## AuIn2 in Fm-3m, -1% uniaxial strain along [001]
SevenNet-0 (machine-learned potential) results
ΔE vs. the undeformed cell: 0.213 meV/atom
σ (uniaxial, tension positive): -0.269 GPa

## AuCu3-type YIn3
DFT (r2SCAN) results
volume per atom: 24.6 Å3/atom
measured: volume 24.33 Å³/atom (diffraction)

## GaAlN2 in R-3m, -1% biaxial strain in the (11-20) plane
DFT (PBEsol) results
volume per atom: 8.7 Å3/atom

## TmCuO3 in R3c, No. 161
PBEsol, harmonic results
minimum PBEsol ω_opt at Γ (< 0 if imaginary): 113 1/cm
highest zone-centre vibrational frequency in PBEsol neglecting LO–TO splitting: 597 1/cm
PBEsol frequency of the softest cell-doubling mode (negative values denote imaginary modes): 48 1/cm
PBEsol frequency of the most unstable phonon mode (negative, or 0 if no mode is unstable): 0 1/cm
ω_max (PBEsol phonons): 597 1/cm
average phonon frequency (PBEsol): 313 1/cm

## LiGaSi2O6 in Cc
DFT (r2SCAN) results
net magnetization: 0.00 μB per atom

## NiMn(BO3)2 in R-3, No. 148
DFT (r2SCAN) results
mass per unit volume: 4.54 g/cc
energy above the convex hull of competing phases: 12 meV/atom
atomization energy per atom: 5.86 eV atom⁻¹

## ordered Sc0.5Ga0.5N in R-3m, No. 166
GW (G0W0 from PBE) results
computed band-gap energy: 2.58 eV

## KRh6Sn4 in P-6m2, No. 187
DFT (r2SCAN) results
mass per unit volume: 9.23 g/cc
atomization energy per atom: 4.56 eV atom⁻¹
DOS at the Fermi level: 0.51 per eV per atom

## Nb3Au in Pm-3n, No. 223
rSCAN results
average DOS within approximately ±0.2 eV of the Fermi level: 1.431 states/eV per atom

## Gd2Co3As in R-3m, No. 166
DFT (r2SCAN) results
volume per atom: 17.4 Å3/atom

## KZn2I5 in C2
DFT (r2SCAN) results
mass per unit volume: 3.84 g/cc
energy above the convex hull of competing phases: 31 meV/atom
atomization energy per atom: 2.19 eV atom⁻¹

## brucite-type H2FeO2, 2D sheet, 3 layers
vdW-DF results
energy of cleavage: 0.50 J/m^2

## BiHgO2I in C2/c, No. 15
hybrid DFT (HSE06) results
computed band-gap energy: 2.33 eV

## ordered In0.75Ga0.25Se0.75S0.25, 2D sheet, +1.2% biaxial strain in its plane
DFT (PBEsol) results
computed band-gap energy: 1.25 eV

## SrMg2N2 in P-3m1, No. 164
DFT (PBEsol) results
volume per atom: 14.2 Å3/atom

## Cr3C2 in Cmcm, No. 63, wavelength: 633, thickness: 10
DFT (PBEsol) results
lowest plasma energy E_p over electric-field directions: 3.23 eV
reflectivity at 633 nm: 64 %
−Re(ε)/Im(ε) at a wavelength of 633 nm: 0.30
lightness in CIE L*a*b* colour space: 81
CIELAB red–green component: 3
b* (yellowness/blueness): 4

## Y2O2Te in I4/mmm, No. 139
hybrid DFT (HSE06) results
volume per atom: 19.1 Å3/atom

## TiO(C2O4) in Immm, No. 71
r²SCAN+rVV10 results
E_f: -1.86 eV atom⁻¹

## Cs2HgO2 in I4/mmm, No. 139
PET-OMAD-S (machine-learned potential) results
volume per atom: 27.4 Å3/atom
measured: volume 27.46 Å³/atom (diffraction)

## WMo3SSe7, sheet, -1% biaxial strain in its plane
PBE+SOC results
computed band-gap energy: 1.37 eV

## AgScMo2O8 in P-3m1
DFT (r2SCAN) results
electronic dielectric permittivity ε_el (r2SCAN meta-GGA): 3.72

## SrB6 in Pm-3m
DFT (PBE) results
mass per unit volume: 3.42 g/cc
energy above the convex hull of competing phases: -229 meV/atom
atomization energy per atom: 6.04 eV atom⁻¹
DOS at the Fermi level: 0.02 per eV per atom
measured: density 3.44 g/cm³ (cubic)

## rock salt YS, +1.6% biaxial strain in the (001) plane, other dimensions held
DFT (r2SCAN) results
basal-plane ρ_e-ph at 300 K: 37.56 micro-ohm cm
300 K lattice-scattering resistivity along c: 31.68 micro-ohm cm
total EPC strength λ: 0.953
electronic mean free path at T = 300 K: 2.992 nm

## Ba3Ge4Te in I4/mcm
DFT (r2SCAN) results
E_f: -0.97 eV atom⁻¹